- Fe<sub>3</sub>CoSi<sub>4</sub> (R3): GGA-PBEsol ΔH<sub>f</sub> -0.7 eV per atom
- Hf<sub>6</sub>Ir<sub>7</sub>Al<sub>16</sub> (Fm-3m): r²SCAN ΔH<sub>f</sub> -0.9 eV per atom
- BaAu<sub>2</sub>SbAs (P2<sub>1</sub>/m): r2SCAN+rVV10 ΔH<sub>f</sub> -0.7 eV per atom
- Li<sub>9</sub>Zn<sub>2</sub> (C2/m): HSE (remark: doubtful: it includes the strain energy of another functional's geometry) ΔH<sub>f</sub> -0.1 eV per atom
- Ti<sub>3</sub>Pt<sub>2</sub>NiSi<sub>3</sub> (P3m1): HSE (remark: doubtful: it includes the strain energy of another functional's geometry) ΔH<sub>f</sub> -1.0 eV per atom
- SrCu<sub>2</sub>Ge<sub>2</sub> (I4/mmm): r²SCAN ΔH<sub>f</sub> -0.4 eV per atom
- Be<sub>6</sub>SiO<sub>8</sub> (I-42m): r²SCAN ΔH<sub>f</sub> -2.9 eV per atom
- NiTa<sub>2</sub>O<sub>6</sub> (nickel tantalate) (P4<sub>2</sub>/mnm): r2SCAN+rVV10, corrected for spin-orbit coupling ΔH<sub>f</sub> -2.7 eV per atom
- Ag<sub>6</sub>Zn<sub>5</sub>In (Cmmm): r²SCAN ΔH<sub>f</sub> 0.0 eV per atom
- Sr<sub>7</sub>Sn<sub>3</sub>N<sub>2</sub> (Cmmm): r²SCAN ΔH<sub>f</sub> -0.8 eV per atom
- InGaAl3As5 (Imm2): SevenNet-0 (machine-learned potential) ΔH<sub>f</sub> -0.4 eV per atom
- La<sub>2</sub>Au<sub>3</sub>Si<sub>3</sub> (Pmmn): r²SCAN ΔH<sub>f</sub> -0.8 eV per atom
- HfZr<sub>3</sub>C<sub>4</sub> (Cmmm): r²SCAN ΔH<sub>f</sub> -1.1 eV per atom
- scandium orthoaluminate perovskite (Pnma): r2SCAN0 ΔH<sub>f</sub> -3.7 eV per atom
- TiPd<sub>9</sub>Bi<sub>2</sub> (P4/mmm): r²SCAN ΔH<sub>f</sub> -0.4 eV per atom
- TbRu2B2 (I4/mmm): MACE-MPA-0 (machine-learned potential) ΔH<sub>f</sub> -0.5 eV per atom
- Ba5Sr4In4 (Cm): r²SCAN ΔH<sub>f</sub> -0.4 eV per atom
- orthorhombic perovskite yttrium orthocobaltite: r²SCAN ΔH<sub>f</sub> -2.6 eV per atom
- RbCdInBi<sub>2</sub> (I-4m2): r2SCAN+rVV10 ΔH<sub>f</sub> -0.3 eV per atom
- SrAu<sub>2</sub> (P6/mmm): GGA-PBEsol ΔH<sub>f</sub> -0.7 eV per atom
- CsRbGeBr<sub>4</sub> (I4mm): PET-MAD-S 1.6 (machine-learned potential) ΔH<sub>f</sub> -1.5 eV per atom
- InTi<sub>2</sub>Mo (P4/mmm): DFT-LDA ΔH<sub>f</sub> -0.3 eV per atom
- La2MgIn2 (P4/mbm): r²SCAN ΔH<sub>f</sub> -0.5 eV per atom
- SiS (silicon(II) sulfide) (Pnma): r2SCAN+rVV10 ΔH<sub>f</sub> -0.1 eV per atom
- orthorhombic perovskite NaOsO<sub>3</sub>: r2SCAN+rVV10, corrected for spin-orbit coupling ΔH<sub>f</sub> -1.5 eV per atom
- Pt6CuAl (P4/mmm): r²SCAN ΔH<sub>f</sub> -0.4 eV per atom
- Cu<sub>2</sub>YGaSe<sub>4</sub> (I-42m): GGA-PBEsol ΔH<sub>f</sub> -0.7 eV per atom
- C15 HfMo<sub>2</sub>: PET-OMATPES (a learned potential that was trained on r2SCAN), at its own relaxed structure and not DFT's ΔH<sub>f</sub> -0.2 eV per atom; vs experiment: formation enthalpy = -19.2 kJ/mol (powder, high-temperature direct synthesis calorimetry)
- pyrite-type SiN<sub>2</sub>: r²SCAN ΔH<sub>f</sub> -0.6 eV per atom
- MgY2ScC (P4/mmm): r²SCAN ΔH<sub>f</sub> -0.4 eV per atom
- Cu<sub>3</sub>AsS<sub>4</sub> (P-43m): SCAN (remark: doubtful: it includes the strain energy of another functional's geometry) ΔH<sub>f</sub> -0.3 eV per atom; vs experiment: Cu3AsS4 (phase not stated): formation enthalpy = -172.2 kJ/mol (298 K, EMF)
- SrPb (Cmcm): r²SCAN ΔH<sub>f</sub> -0.7 eV per atom